Simulation summary

NaAuIn$_{2}$ in Cmcm / r2SCAN meta-GGA / mean atoms-in-molecules (AIM) basin volume for Na 9.6 Å³ / mean atoms-in-molecules (AIM) basin volume for Au 29.7 Å³ / mean atoms-in-molecules (AIM) basin volume for In 26.6 Å³
ordered LaGa$_{2.5}$Al$_{0.5}$ in Amm2 / r2SCAN meta-GGA / real part of the dielectric function at 633 nm -12 / ε″(633 nm) 29
Na$_{3}$BiMg$_{2}$O$_{6}$ in C2/m / r2SCAN meta-GGA / electron Fröhlich parameter α$_{e}$ 1.80 / polaronic binding energy of a conduction electron 125 meV / polaron effective mass m*$_{p}$ (electron) 0.68 m_0 / mean polar LO phonon energy 68 meV
Zn$_{5}$Ga$_{3}$ in I$\bar{4}$m2 / r2SCAN meta-GGA / DOS(E$_{F}$) 0.27 per eV per atom
GaAlS$_{3}$ in Cmc2$_{1}$, under biaxial strain of -2.25% in the (010) plane / PET-OMAD-S+D3(BJ) (machine-learned potential) / volume 17.9 Å³/atom
Mn$_{2}$AlB$_{2}$ (201) in P4/mbm, B-terminated, with Mn beneath / r2SCAN meta-GGA / electron work function 4.77 eV
Ce$_{7}$Ni$_{3}$ in P6$_{3}$mc / PBE+D3 (remark: it relaxed far from the starting structure) / Ce spin moment 0.00 μ_B
rock salt LaP in Fm$\bar{3}$m / r2SCAN meta-GGA / lattice parameter a 6.072 angstrom [expt.: a = 6.025 Å (NaCl type)]
AuAl$_{2}$TiS$_{5}$ in P3m1 / r2SCAN+rVV10 / enthalpy of formation -1.10 eV atom⁻¹
ilmenite-type NaNbO$_{3}$ / HSE06 hybrid DFT / theoretical E$_{g}$ 5.66 eV [expt.: NaNbO3 (Pbcm): band gap 3.78 eV (295 K, spectroscopic ellipsometry)]
PbGaO(BO$_{3}$) in Pnma, (100) facet, terminated by O (out of 3 O), with B, 2 O (out of 3 O) and O beneath / r2SCAN meta-GGA / occupied surface-state level above the bulk VBM 0.68 eV / mean of the two principal surface stresses (tension positive) -0.8 N/m
a-Ge$_{33}$Te$_{31}$Se$_{36}$ (at.%) / r2SCAN with HSE06's shift (remark: a learned potential made the glass; this method failed a lab check: Tauc gap, between like materials) / theoretical Tauc optical gap 0.991 eV
Ti2Nb2C3 in C2/m / r2SCAN meta-GGA / T$_{c}$ assuming an effective Coulomb repulsion μ* of 0.10 0.28 K / T$_{c}$ assuming an effective Coulomb repulsion μ* of 0.16 0.00 K
Zn$_{2}$SnO$_{4}$ in Cmmm / r2SCAN + SOC (remark: The undoped crystal's own electrons and holes change the coefficient by 10 μV/K or more up to 10¹⁸ per cm³ at 900 K, and the second set's often at heavier doping and lower temperature too. Those values hang on the gap, and on giving electrons and holes the same relaxation time. r2SCAN usually makes a gap too narrow. HSE06 gives these bands a gap of 2.49 eV) / intrinsic Seebeck coefficient at 900 K -584 μV K⁻¹
film of cubic Sc$_{2}$O$_{3}$(110) on cubic RbF(100) / r2SCAN+rVV10 with HSE06 band edges / barrier height for holes going from the film to the substrate 2.70 eV / barrier height for electrons going from the substrate to the film 0.64 eV
GaTaO4 in Cmmm / r2SCAN meta-GGA / electron density-of-states effective mass 0.76 m_0 / effective density of states for electrons at T = 300 K 1.7e+19 cm⁻³ / energy separation to the next conduction band 2.21 eV / hole effective mass 1.8 m_0 / DOS effective mass m*$_{DOS}$ (holes) 1.8 m_0 / valence band effective density of states N$_{v}$ at 300 K 6e+19 cm⁻³